Experimentally, KAuF6 (R-3m) has a volume of 14.83 Å³/atom (diffraction). We ran DFT (r2SCAN) on KAuF6 [R-3m] and found that its volume is 15.1 Å³ per atom.
When CuRu2S2Cl [I4/mmm] is calculated with DFT (r2SCAN), the volume is 17.4 Å³ per atom.
When MgCo2BiO6 [R3] (at 16 GPa) is calculated with DFT (r2SCAN), the volume is 9.3 Å³ per atom.
We ran vdW-DF3-opt1 on Ca2Au2STeF2 [P4mm] and found that its volume is 18.4 Å³ per atom.
When RbKS [P42/mmc] is calculated with MS-B86bl, the volume is 39.2 Å³ per atom.
We ran hybrid DFT (HSE06) on ScZrIn [I4mm] and found that its volume is 23.0 Å³ per atom.
When BaSrZnO3 [Cmcm] is calculated with DFT (r2SCAN), the volume is 17.8 Å³ per atom.
When W2Ni6Mg3Zn [I4mm] is calculated with DFT (PBEsol), the volume is 12.9 Å³ per atom.
We ran r²SCAN+rVV10 on Rb2CdSiS4 [Fddd] and found that its volume is 29.2 Å³ per atom.
When Sc2Pt6B [Fm-3m] is calculated with DFT (PBEsol), the volume is 14.9 Å³ per atom.
We ran DFT (r2SCAN) on GaBr2I [P63/mmc] and found that its volume is 40.9 Å³ per atom.
We ran MACE-MPA-0 (machine-learned potential) on LaEr2In [P4/mmm] and found that its volume is 29.9 Å³ per atom.
We ran DFT (r2SCAN) on UMnC2 [P4/nmm] and found that its volume is 11.9 Å³ per atom.
When ScHfRuIr [Imm2] is calculated with r²SCAN+SOC, the volume is 16.7 Å³ per atom.
When CdHgZn2Sn4Sb8 [C2] is calculated with MACE-MPA-0 (machine-learned potential), the volume is 34.1 Å³ per atom.
When SrMg2GaGe [I4mm] is calculated with DFT (r2SCAN), the volume is 23.5 Å³ per atom.